{"compound": "Pr3NS3", "space_group": "Pnma", "system": "(100) surface, ending in S over Pr, from the bulk band edges", "method": "r2SCAN meta-GGA", "remark": "4f levels left out", "conduction band minimum below the vacuum level [eV]": 3.4}
{"compound": "InPt6Sb", "space_group": "P4/mmm, #123", "method": "DFT (PBEsol)", "heat of formation [eV atom⁻¹]": -0.3}
{"compound": "Rh2FeTi", "space_group": "P4/mmm, #123", "method": "r2SCAN meta-GGA", "electric field gradient Vzz at Rh [×10²¹ V/m²]": -6.76, "Rh quadrupolar asymmetry parameter ηQ": 0.84}
{"compound": "FeAs2", "space_group": "Pnnm", "system": "(101) surface, ending in As over Fe", "method": "r2SCAN meta-GGA", "work function φ [eV]": 4.9}
{"compound": "Rb2SeCl4", "space_group": "I4/mmm", "method": "r²SCAN+rVV10", "electric field gradient Vzz at Rb [×10²¹ V/m²]": -1.10, "Rb quadrupolar asymmetry parameter ηQ": 0.00, "size of the Rb NMR quadrupolar coupling CQ [MHz]": 3.55, "highest pure quadrupole resonance frequency of rubidium [MHz]": 1.78, "electric field gradient Vzz at Se [×10²¹ V/m²]": -108, "Se quadrupolar asymmetry parameter ηQ": 0.00}
{"compound": "GaAu3Mg4", "space_group": "P4/mmm, #123", "method": "r2SCAN meta-GGA", "unscreened plasma energy of the conduction electrons [eV]": 8.39, "lowest bare plasma energy over all polarisations [eV]": 8.04, "lowest volume plasmon energy Ep [eV]": 9.35, "−ε′/ε″ (633 nm)": 2.7, "solar absorptance of an opaque sample [%]": 13, "VLT (10 nm film) [%]": 25}
{"compound": "K3CrC6N6", "space_group": "P21/c, #14", "method": "r2SCAN meta-GGA", "electron effective mass m* [m_0]": 3.60}
{"compound": "HgPt3Al8", "space_group": "Pm-3m", "method": "DFT-LDA", "heat of formation [eV atom⁻¹]": -0.7}
{"compound": "NiFeZrSi2", "space_group": "I-4m2, #119", "method": "r2SCAN meta-GGA", "plasma energy [eV]": 3.60, "rms Fermi velocity ⟨v_F²⟩^(1/2) [×10⁵ m/s]": 3.87, "ρ·λ [×10⁻¹⁶ Ω m²]": 15.6, "lowest plasma frequency ωp [eV]": 3.07, "maximum plasma energy ħω_p [eV]": 4.47, "figure of merit ρλ along the optimal transport axis [×10⁻¹⁶ Ω m²]": 10.8}
{"compound": "Rh3Te2", "space_group": "Cmcm, #63", "method": "r2SCAN meta-GGA", "atomic volume [Å³/atom]": 18, "experiment": "volume = 17.70 Å³/atom (diffraction)"}
{"compound": "C12H8P8", "space_group": "P-1, #2", "method": "r²SCAN+rVV10", "E_hull [meV atom⁻¹]": 152, "cohesive energy [eV atom⁻¹]": 4.92, "mass density [g/cc]": 1.71}
{"compound": "Cd2Ba3Sb4", "space_group": "C2/m, #12", "method": "r²SCAN+rVV10", "400–700 nm absorption cross section per volume of a sphere in water in the small-particle limit [μm²/μm³]": 8.1, "700–1350 nm absorption cross section per volume of a sphere in water in the small-particle limit [μm²/μm³]": 1.2}